Simulation summary

Calculations on trigonal WMoC (P3m1) (cell parameters taken from HfMoC) with WC yield a computed VBM–CBM gap of 0.00 eV.
With DFT (LDA), we obtain for BaH2 (Fm-3m) a V/N of 19.7 A^3/atom. As measured, BaH2 (Pnma) has a volume of 18.54 Å³/atom (diffraction).
Calculations on hexagonal CsPdH3 (P63/mmc) with DFT-r2SCAN yield a V/N of 18.1 A^3/atom.
With PBEsol with the coupling to phonons, we obtain for cubic ReZn6 (Fm-3m) a Sommerfeld constant γ of 3.02 mJ/(mol K²).
With r2SCAN+rVV10, we obtain for Nb2V2O7F5 (P1) a maximum local magnetic moment of 0.65 μ_B, a net magnetization of 0.00 T and a lowest energy among non-FM spin configurations, referenced to FM of -4 meV per magnetic atom.
Calculations on tetragonal CaCuTeF (P4/nmm) with r2SCAN+rVV10 yield a net magnetic moment μ of 0.00 μB per atom.
Calculations on monoclinic Rb2SrPtSe5 (P21/m) (nonmagnetic calculation) with r2SCAN+rVV10 yield a computed minimum direct energy gap of 1.15 eV.
With r2SCAN+rVV10, we obtain for UB2O6 (Cm) a ρ_calc of 5.09 g/cm³, a formation energy ΔE_cp relative to the most competing phases of 6 meV atom⁻¹ and a cohesive energy E_c of 6.85 eV per atom. When UB2O6 (C2/c) is measured, the density is 5.1 g/cm³ (calculated from X-ray cell, X-ray diffraction).